First-principles data

Task: estimate the r²SCAN+rVV10 result for Tl2InGaTe4 in I-42m.
Answer: calculated E_gap 0.7 eV
Experimentally, Tl2InGaTe4 (alloy, I4/mcm) has a band gap of 0.85 eV (thermal gap from resistivity and Hall carrier density).

Task: estimate the r²SCAN+U result for Cl4 Cu7 Na2 O14 Se4 in P1̄, No. 2.
Answer: magnetic transition temperature (MFA) 86 K, θCW 6.2 K and width of the magnon spectrum 87 meV

Task: estimate the r²SCAN+rVV10 result for Pmc21 AlGaN2(010) [wurtzite (10-10)] on Fm-3m BaS(100).
Answer: work of separation W_sep 0.71 J m-2, d_min (film–substrate) 2.43 angstrom and interfacial dipole shift 1.55 eV

Q: What does HSEsol give for C2 K2 Mg1 O6 in R3̄m, No. 166?
A: The shear modulus (isotropic average) is 29.1 GPa, the orientation-averaged Young's modulus is 75.6 GPa, the isotropic Poisson ratio ν is 0.297, the elastic stiffness constant C11 is 179 GPa, the elastic stiffness constant C12 is 55.4 GPa and the elastic stiffness constant C13 is 29.2 GPa.

Q: What does DFT-r2SCAN give for Al2 La2 Pd3 in Cmcm, No. 63 (remark: metallic, and in good metals electrons carry most of the heat)?
A: The κe (Wiedemann–Franz, 300 K) is 14 W/mK, the bulk/shear modulus ratio is 4.69, the longitudinal wave velocity is 3.97 km/s, the transverse sound velocity is 1.62 km/s, the mean sound speed is 1.83 km/s, the Debye temperature is 196 K and the κ_min is 0.52 W/mK.

Task: estimate the DFT-PBEsol result for Cd2 Ge1 S4 in I4̄, No. 82.
Answer: elastic stiffness constant C33 41.83 GPa, elastic stiffness constant C44 22.40 GPa, polycrystalline Poisson's ratio ν (Hill average) 0.273, vL (polycrystal) 3.705 km/s, vt (polycrystal) 2.070 km/s and Debye characteristic temperature from elastic data 241.2 K

Q: What does r²SCAN+U+rVV10 give for C₁₄H₃₀CoN₂O₁₆ in P1̄, No. 2?
A: The mass density is 1.77 g/cm^3.

Q: What does DFT-r2SCAN give for Pd1 Ru1 Sc4 in P4/mmm, No. 123?
A: The mean Bader basin volume V_Bader of Sc is 14.8 Å3, the mean Bader basin volume V_Bader of Ru is 29.8 Å3 and the mean Bader basin volume V_Bader of Pd is 29.4 Å3.

Task: estimate the WC result for Li1 Os1 Pb1 Ta1 in F4̄3m, No. 216.
Answer: hole eff. mass (directional harmonic avg.) 0.485 mₑ

Q: What does r²SCAN shifted to the HSE06 gap+SOC give for O8 Pb1 Se2 Zn1 in R3̄, No. 148?
A: The threshold energy for direct absorption of 1 per micrometer is 5.25 eV, the calculated absorption threshold measured from the band-gap energy is 0.38 eV, the threshold energy for direct absorption of 10 per micrometer is 5.44 eV, the α_direct at λ = 589 nm is 0.00 per μm and the theoretical maximum power conversion efficiency of a 0.5 μm thick solar cell from direct absorption is 0.0 %.

Q: What does PET-MAD-S 1.6 (machine-learned potential) give for zinc-blende GeC in F4̄3m, No. 216?
A: The total-energy difference E − E_R3m is -5.37 meV atom⁻¹.

Q: What does r²SCAN+rVV10 give for C22H24Cd2N10O12S2 in P-1?
A: The shear modulus of elasticity is 5.1 GPa, the Young's modulus of elasticity is 13.6 GPa, the ν is 0.33, the mass density is 2.00 g/cm^3, the bulk modulus under hydrostatic loading is 10.6 GPa and the universal elastic anisotropy index is 3.5.

Task: estimate the DFT-PBEsol result for Co2 Ni5 W5 in C2/m, No. 12.
Answer: V/N 12 Å^3/atom

Q: What does r²SCAN with HSE06 band edges give for the point defect S_{O} in α-ZnP₂O₆ in C2/c, No. 15 (8f site at (0.12, 0.07, 0.66), most favorable growth conditions for the defect) (remark: further charges may be stable)?
A: The formation energy in the +4 charge state with the Fermi level at the valence band maximum is -1.84 eV, the formation energy in the +3 charge state with the Fermi level at the valence band maximum is -1.98 eV, the formation energy in the +2 charge state with the Fermi level at the valence band maximum is -1.97 eV, the formation energy in the +1 charge state with the Fermi level at the valence band maximum is -0.60 eV and the formation energy in the 0 charge state with the Fermi level at the valence band maximum is 1.08 eV.

Task: estimate the DFT-r2SCAN result for In2 Mg5 Ni1 Pd2 in P4/mbm, No. 127.
Answer: bare Drude plasma energy 5.42 eV, energy of the lowest-lying plasmon 10.24 eV, plasmonic quality factor −ε1/ε2 at 633 nm 1.1, percentage of solar radiation absorbed by an opaque slab 22 %, T_lum (film thickness 10 nm) 24 % and hyperbolic bandwidth 0.00 eV

Q: What does DFT-r2SCAN give for V2RuN in R3m?
A: The formation energy is -0.8 eV/atom.